First-principles data

When ScTiRe4 (F-43m) is calculated with PET-OMat-S (machine-learned potential), the volume is 16.9 Å³/atom.
We ran r2SCAN meta-GGA on AlWZr (R-3m) and found that its volume is 18.2 Å³/atom.
When Hg4BeSeTe4 (R3m) is calculated with PET-OMAD-S (machine-learned potential), the volume is 30.9 Å³/atom.
We ran r²SCAN+rVV10 on SnSb4Te7 (P21/m) and found that its volume is 34.1 Å³/atom.
We ran GFN1-xTB (tight binding) on 2H-aluminum monophosphide (at 3 GPa) and found that its volume is 20.7 Å³/atom.
When Zr2NpCaO8 (Cmmm) is calculated with r2SCAN meta-GGA, the volume is 13.7 Å³/atom.
In experiments on Ga2Se3 (Cc), the volume is 24.56 Å³/atom (diffraction). When orthorhombic gallium sesquiselenide is calculated with HSE06 hybrid DFT, the volume is 25.6 Å³/atom.
When SnNi2Sc5 (I4/mcm) is calculated with r2SCAN meta-GGA, the volume is 20.1 Å³/atom.
We ran r²SCAN+U on Mn2Yb5O12 (C2/m) and found that its volume is 12.0 Å³/atom.
We ran r2SCAN meta-GGA on Cs2IF7 (C2/c) and found that its volume is 19.2 Å³/atom.
In the lab, Tl3AsSe3 (R3m) at ambient pressure shows a volume of 28.50 Å³/atom (diffraction). When Tl3AsSe3 (thallium arsenic selenide) (R3m) (at 0.5 GPa) is calculated with PET-MAD-S 1.6 (machine-learned potential), the volume is 29.6 Å³/atom.
When In5N2AsSb2 (R3m) is calculated with PET-OMat-S (machine-learned potential), the volume is 26.0 Å³/atom.
When CaCu6MnTc8O24 (R3) is calculated with r²SCAN+U+rVV10, the volume is 10.4 Å³/atom.
When CaSeO3 (calcium selenite) (P21/c) is calculated with r2SCAN meta-GGA, the volume is 14.2 Å³/atom.
When Pd12AuBi3 (P4/mmm) is calculated with r2SCAN meta-GGA, the volume is 16.8 Å³/atom.
We ran r2SCAN meta-GGA on Al3Ir2Sr (P6/mmm) and found that its volume is 18.3 Å³/atom.
When GaCd2LiTe4 (I-42m) is calculated with r²SCAN+rVV10, the volume is 32.0 Å³/atom.
Experiment gives AgVO3 (C2/c) a volume of 14.08 Å³/atom (diffraction). When AgVO3 (silver vanadium trioxide) (P21/m) is calculated with r2SCAN meta-GGA, the volume is 14.8 Å³/atom.
When Ga4Bi3As (P-43m) is calculated with r²SCAN+rVV10, the volume is 29.1 Å³/atom.
We ran SCAN on InIr2O6 (Cmmm) and found that its volume is 11.4 Å³/atom.
When NiGeO3 (R-3) is calculated with r2SCAN meta-GGA, the volume is 9.6 Å³/atom.
We ran r2SCAN meta-GGA on V12SnMg5O36 (C2/m) (no spin) and found that its volume is 11.3 Å³/atom.
Measurements on C10H11NTe (P-1) at ambient pressure find a volume of 11.24 Å³/atom (294 K, diffraction). We ran r²SCAN+D4+SOC on C10H11NTe (P-1) (at 1 GPa) and found that its volume is 9.8 Å³/atom.
When OsSmBa2O6 (Fm-3m) is calculated with r2SCAN meta-GGA, the volume is 15.2 Å³/atom.
We ran r²SCAN+SOC on Ru2NbTa5 (I4/mmm) and found that its volume is 16.8 Å³/atom.
We ran SevenNet-0 (machine-learned potential) on In2SbGaAlAs5 (Cm) (+4.5% uniaxial strain along [001]) and found that its volume is 28.1 Å³/atom.
Experimentally, SnMnCu2 (Fm-3m) has a volume of 14.72 Å³/atom (diffraction). We ran TM on SnMnCu2 (Fm-3m) (spins parallel) and found that its volume is 14.3 Å³/atom.
We ran r²SCAN+rVV10 on VRaRbS4 (P21/m) and found that its volume is 29.2 Å³/atom.
We ran r²SCAN+U on Na3LiNiRuO6 (C2) and found that its volume is 10.2 Å³/atom.
We ran SevenNet-l3i5 (machine-learned potential) on Y3Al9N2 (P-3m1) and found that its volume is 18.5 Å³/atom.
When Cu4SrP2 (R-3m) is calculated with DFT-LDA, the volume is 14.8 Å³/atom.
When ZnScY2 (P4mm) is calculated with OFR2, the volume is 25.1 Å³/atom.